Computed values

We ran DFT (r2SCAN) on iron palladium (space group P4/nmm) and found that its E_f is -0.12 eV per atom.

We ran r2SCAN+rVV10 on double perovskite Sr₂CdTeO₆ and found that its calculated bandgap energy is 2.61 eV. Experimentally, Sr2CdTeO6 (P21/c) has a band gap of 3.8 eV (powder, diffuse reflectance).

We ran r2SCAN+U on RbKPuCl₆ (space group Cc) and found that its E_f is -2.19 eV per atom.

We ran DFT (r2SCAN) on Pt₃Ga₂Bi (space group Cmcm) and found that its absolute value of eQV_zz/h at the bismuth nucleus is 113 MHz and its position of the highest-frequency peak in the bismuth NQR spectrum is 18.0 MHz.

When Pd₃Bi₂S₂ (space group C2/m) is calculated with DFT (r2SCAN), the atomic volume is 21.3 Å^3/atom.

When LiSiBO₄ (space group I4̄) (300 K) is calculated with DFT (r2SCAN), the median phonon MFP for thermal transport is 44 nm, the κ-weighted median phonon speed is 4.8 km s⁻¹ and the median relaxation time of heat-carrying phonons is 8.0 ps.

We ran r2SCAN+rVV10 on the cubic La₂O₃(110)/rhombohedral BaTiO₃(112̄0) interface and found that its ideal work of separation is 1.07 J m⁻², its closest atomic contact across the interface is 2.34 Å and its dipole potential step across the interface is -1.63 eV.

We ran SevenNet-l3i5 (machine-learned potential) on BaSrPt₂Sn₆ (space group Amm2) and found that its E_f is -0.65 eV per atom.